First-principles data

1. Cr3Ga [Pm-3n]: DFT-r2SCAN incompressibility 92 GPa
2. NbAu3 [I4/mmm]: DFT-r2SCAN incompressibility 185 GPa
3. Ca2YNbO6 [P21/c]: DFT-r2SCAN incompressibility 151 GPa
4. CH3CeO7S [P43]: r2SCAN+U incompressibility 35 GPa
5. Ba2Sr2Bi2S [I4/mmm, #139]: r2SCAN+rVV10 incompressibility 34 GPa
6. Ba4MnGa2S6F4 [Cmce, #64]: DFT-r2SCAN incompressibility 53 GPa
7. RuSeS [Pmn21, #31]: DFT-r2SCAN incompressibility 154 GPa
8. Ta3VMo8 [Immm, #71]: DFT-r2SCAN incompressibility 251 GPa
9. ordered HgSe0.8S0.2 [R3m, #160]: r2SCAN+rVV10 incompressibility 55 GPa
10. Ca3C3Cl2 [Cmcm, #63]: DFT-r2SCAN incompressibility 62 GPa
11. CaIn2Sb2 [P63/mmc]: r2SCAN+rVV10 incompressibility 44 GPa
12. tetragonal BiOI [P4/nmm, #129]: rVV10 incompressibility 37 GPa
13. Na3LaMo4O12 [Im-3]: DFT-r2SCAN incompressibility 159 GPa
14. CoIr5Ni3 [P31m, #157]: DFT-PBEsol incompressibility 304 GPa
15. Au4In3Sn3 [P2/c, #13]: PET-OMat-S (machine-learned potential) incompressibility 54 GPa
16. Ca3Fe2Mo2O12 [P1]: r2SCAN+U incompressibility 150 GPa
17. Fe3CoPtNi7 [Pmmm]: DFT-PBEsol incompressibility 227 GPa
18. Th2Co2Tl [Cmmm, #65]: DFT-r2SCAN incompressibility 98 GPa
19. La2Pd4GeAs3 [P-4m2, #115]: DFT-r2SCAN incompressibility 117 GPa
20. 1T-ZrS2 [P-3m1, #164]: r2SCAN+D4 incompressibility 34 GPa [lab value: bulk modulus = 32.7 GPa (powder, synchrotron XRD without pressure medium)]
21. GaSiCN [P3m1]: DFT-r2SCAN incompressibility 213 GPa
22. NbMoRu [P4/nmm, #129]: DFT-r2SCAN incompressibility 238 GPa
23. L12 Ni3Pd [Pm-3m]: EAM (force field) incompressibility 157 GPa
24. ScTiPt6 [P4/mmm, #123]: DFT-r2SCAN incompressibility 238 GPa
25. MnMoP2 [P63/mmc, #194]: DFT-r2SCAN (remark: doubtful) incompressibility 150 GPa
26. Te2Se [P63mc, #186]: r2SCAN+rVV10 incompressibility 28 GPa
27. Sr2MgPd4Sb3 [P-4m2, #115]: PET-MAD-S 1.6 (machine-learned potential) (remark: doubtful: the cell is unstable against strain in DFT) incompressibility 77 GPa
28. Fe5Ga3Ge2 [Cmcm, #63]: DFT-r2SCAN incompressibility 123 GPa
29. CuAlTe2 [Pmc21, #26]: DFT-r2SCAN incompressibility 56 GPa
30. Ca2ZnIn2 [C2/m, #12]: SevenNet-l3i5 (machine-learned potential) incompressibility 40 GPa
31. CsAlSe2 [C2/c, #15]: DFT-r2SCAN incompressibility 15 GPa
32. La2Rh7 [R-3m]: DFT-r2SCAN incompressibility 165 GPa